{"formula": "dipotassium hexafluoromanganate (K2MnF6)", "sg": "Fm-3m", "xc": "HSE06", "calculated VBM–CBM gap [eV]": 5.77}
{"formula": "dilithium metasilicate (Li2SiO3)", "sg": "Cmc21", "case": "on the r2SCAN structure", "xc": "CAM-B3LYP", "calculated VBM–CBM gap [eV]": 10.49}
{"formula": "stannite Cu2ZnGeS4", "sg": "I-42m", "case": "+3% uniaxial strain along [001]", "xc": "BLYP", "calculated VBM–CBM gap [eV]": 0.54, "measured": "unstrained Cu2ZnGeS4 (stannite, I-42m): band gap 2.25 eV (300 K, direct)"}
{"formula": "Cu2MgSiSe2S2", "sg": "C2", "xc": "HSE06", "calculated VBM–CBM gap [eV]": 2.54}
{"formula": "GaBNAs", "sg": "Cmm2", "xc": "HSE06+D3(BJ)", "calculated VBM–CBM gap [eV]": 1.01}
{"formula": "SrAg2GeS4(001) surface", "sg": "I222", "case": "11.4 Å film", "xc": "PBEsol", "calculated VBM–CBM gap [eV]": 1.04, "measured": "bulk SrAg2GeS4 (tetragonal Ag2BaGeS4 type, I-42m): band gap 1.73 eV (powder, diffuse reflectance)"}
{"formula": "C14H14IN3O2", "sg": "P-1", "xc": "HSE06", "calculated VBM–CBM gap [eV]": 4.29}
{"formula": "CaBiRh2O6", "sg": "R3", "xc": "r2SCAN", "calculated VBM–CBM gap [eV]": 0.00}
{"formula": "CuGaGe", "sg": "F-43m", "xc": "HSE06", "calculated VBM–CBM gap [eV]": 0.00}
{"formula": "Al2Si2O5(OH)4", "sg": "Cc", "xc": "r2SCAN+rVV10", "calculated VBM–CBM gap [eV]": 5.88}
{"formula": "TlAlW2O8", "sg": "P-3m1", "xc": "PBEsol0", "calculated VBM–CBM gap [eV]": 6.99}
{"formula": "UAsSe", "sg": "P4/nmm", "xc": "HSE06", "calculated VBM–CBM gap [eV]": 0.00, "measured": "band gap 0 eV (PbFCl type, metallic, no gap)"}
{"formula": "MgCdTa4O12", "sg": "Cmmm", "xc": "HSE06", "calculated VBM–CBM gap [eV]": 4.37}
{"formula": "SrZrN2", "sg": "I-42d", "case": "at 4.5 GPa", "xc": "LDA", "calculated VBM–CBM gap [eV]": 2.14}
{"formula": "Sn13Te10S3", "sg": "R3", "xc": "HSE06", "calculated VBM–CBM gap [eV]": 0.40}
{"formula": "C20H11Br2NO2", "sg": "P-1", "xc": "r2SCAN+rVV10", "calculated VBM–CBM gap [eV]": 1.91}